Simulation summary

Calculations on CaLiN (#62) with DFT-r2SCAN yield a volume of 14 Å³ per atom.
Calculations on B on Si's site in Ti2Pt2SnSi (Pm) (site 1a at 0.25 0 0.24) with r2SCAN with HSE06 band edges yield a unpaired electrons (charge +1) of 0.00, a unpaired electrons (charge 0) of 1 and a unpaired electrons (charge -1) of 0.00.
Calculations on a Cu vacancy in alpha-copper(I) tetrachloroaluminate with r2SCAN with HSE06 band edges (remark: further charges may be stable) yield a transition level above valence band (0/-1) of 1.28 eV and a transition level below conduction band (0/-1) of 3.21 eV.
Calculations on AlAu4Li2Sn (#166) with DFT-r2SCAN yield a colour CIELAB (L*) of 87, a colour CIELAB (a*) of 1, a colour CIELAB (b*) of -3 and a colour CIELAB (C*) of 3.
With DFT-r2SCAN, we obtain for C3S3Ta2Ti4 (#15) a mean Bader charge (Ti) of 1.62 e, a mean Bader charge (Ta) of 1.76 e, a mean Bader charge (C) of -2.03 e and a mean Bader charge (S) of -1.30 e.
Calculations on Ga2IrLaRu (#119) with DFT-r2SCAN yield a nearest neighbours (Ir–Ga) of 2.47 Å, a nearest neighbours (Ru–Ga) of 2.47 Å and a nearest neighbours (La–Ru) of 3.27 Å.
Calculations on Fe4NiRh5 (#123) with DFT-r2SCAN yield a nearest neighbours (Fe–Rh) of 2.53 Å and a nearest neighbours (Ni–Rh) of 2.58 Å.
With DFT-r2SCAN, we obtain for Ta4SnC2As (P-6m2) a mean Bader basin volume (Ta) of 13.2 Å³, a mean Bader basin volume (Sn) of 24.0 Å³, a mean Bader basin volume (C) of 11.7 Å³ and a mean Bader basin volume (As) of 19.7 Å³.
With DFT-r2SCAN, we obtain for SrCuH3 (Cmc21) a calculated band gap of 1.4 eV.
Calculations on Lu6In5SbO18 (P1) with r2SCANh yield a calculated least direct gap of 2.11 eV and a density of 8.40 g/cm³.
Calculations on Bi2Ca4Sb (#122) with r2SCAN+rVV10 (remark: metallic, and in good metals electrons carry most of the heat) yield a bulk over shear modulus of 2.09, a longitudinal sound speed of 3.51 km/s, a transverse sound speed of 1.90 km/s, a mean sound speed of 2.12 km/s, a Debye temperature of 201 K and a minimum lattice thermal conductivity of 0.41 W/(m K).
With DFT-r2SCAN, we obtain for CILa2N3 (#65) a calculated least direct gap of 2.46 eV and a calculated band gap with spin-orbit coupling of 1.89 eV.
With DFT-r2SCAN, we obtain for YIn3/AlN(0001) an interface energy of 1.64 J/m².
With DFT-r2SCAN, we obtain for Sr2LuWO6 (C2/m) (+6.75% shear strain between [100] and [010]) a density of states within about 0.2 eV of the Fermi level of 0.362 states/eV per atom, an energy relative to the unstrained cell of 10.50 meV/atom and a shear stress of 4.144 GPa.
With DFT-r2SCAN, we obtain for Pd3SbTe (#26) a mean Bader basin volume (Pd) of 18.9 Å³, a mean Bader basin volume (Sb) of 21.7 Å³ and a mean Bader basin volume (Te) of 28.7 Å³.
With DFT-r2SCAN, we obtain for amorphous Zr54La30Nb16 oxide (remark: a learned potential made the glass) a static dielectric constant of 22.6.
With Boltzmann equation in r2SCAN+rVV10, we obtain for ordered CdTe0.2S0.8 (#119) a share of the lattice thermal conductivity that is tunnelling between modes at 300 K by the Boltzmann equation in r2SCAN of 3.10 %, a ratio of the best direction's lattice thermal conductivity to the worst's at 300 K by the Boltzmann equation in r2SCAN of 1.62, a lattice thermal conductivity in its worst direction at 300 K by the Boltzmann equation in r2SCAN of 2.46 W/(m K), a mean width of the phonons, as a share of their frequency, at 300 K by the Boltzmann equation in r2SCAN of 1.53 % and a mean lattice thermal conductivity at 300 K by the Boltzmann equation in r2SCAN of 3.48 W/(m K).
Calculations on the (100) surface of Ta3Cr3C (Fd-3m) (ending in Ta over 2 Cr and, on the other side, ending in 4 Ta over Ta) with DFT-r2SCAN yield a mean surface energy of 3.83 J/m² and a mean tensile surface stress averaged over directions of 2.8 N/m.
With EAM (force field), we obtain for MoW6 (#12) (at 6 GPa) a volume of 16 Å³ per atom.
With DFT-r2SCAN, we obtain for K2OS2Ti (#15) a quadrupole coupling size (Ti) of 22.4 MHz, a highest NQR line (Ti) of 4.49 MHz, a field gradient Vzz (O) of -1.24 ×10²¹ V/m², a field gradient's asymmetry (O) of 0.78, a quadrupole coupling size (O) of 0.765 MHz and a highest NQR line (O) of 0.210 MHz.
With MACE-MPA-0 (machine-learned potential), we obtain for CuRh (#221) a shear modulus (Hill average) of 40.23 GPa, a Young's modulus (Hill average) of 111.4 GPa, an elastic constant C11 of 163.3 GPa, an elastic constant C12 of 159.5 GPa, an elastic constant C44 of 125.0 GPa and a Poisson's ratio (Hill average) of 0.385.
With r2SCAN+U, we obtain for Be2F6Fe (#15) a mean Bader charge (Be) of 1.79 e, a mean Bader charge (Fe) of 1.63 e and a mean Bader charge (F) of -0.87 e.
Calculations on a cubic ZrN(100)/hexagonal GaN(10-10) junction with r2SCAN+rVV10 (remark: this method failed a lab check: work of separation) yield a work of separation of 2.27 J/m².
With DFT-r2SCAN, we obtain for layered LCO a calculated least direct gap of 1.96 eV.
Calculations on MnO6Sr2Ta (#12) with r2SCAN+U yield an electron density of states mass of 1.7 m_e, an effective density of conduction states at 300 K of 5.7e+19 per cm³, a distance to the next conduction band of its spin of 0.55 eV, a hole mass of 1.4 m_e, a hole density of states mass of 2.2 m_e and an effective density of valence states at 300 K of 8.4e+19 per cm³.
Calculations on cadmium metatantalate (CdTa2O6) (#12) with HISS yield a calculated band gap of 6.2 eV.
Calculations on the (10-14) surface plane of lanthana (La2O3) (#167) with DFT-r2SCAN yield a surface energy of 0.9 J/m².
Calculations on Ag6InSb (#139) with DFT-r2SCAN (remark: without LO-TO splitting) yield a highest zone-center phonon of 134 cm⁻¹.
With r2SCAN + SOC, we obtain for Fe3Rh2 (#12) a magnetic hardness parameter of 0.24 and a spin magnetisation of 1.97 T. Experimentally, Fe0.6Rh0.4 (alloy) has a saturation moment per atom of 2.26 μB (0 K).
With DFT-r2SCAN, we obtain for ordered Ag2Si0.5Ge0.5S3 (#8) a lowest optical phonon at the zone centre (negative if imaginary) of 13.34 cm⁻¹.
With GW (G0W0 from HSE06), we obtain for lanthanum copper oxysulfide (LaCuOS) (#129) (using the LaCuOSe cell parameters) a calculated smallest direct gap of 2.643 eV. Measurements on unstrained LaCuOS (P4/nmm) find a band gap of 3.1 eV.
Calculations on MgOSc3 (#221) with DFT-r2SCAN (remark: without LO-TO splitting) yield a highest zone-center phonon of 411 cm⁻¹.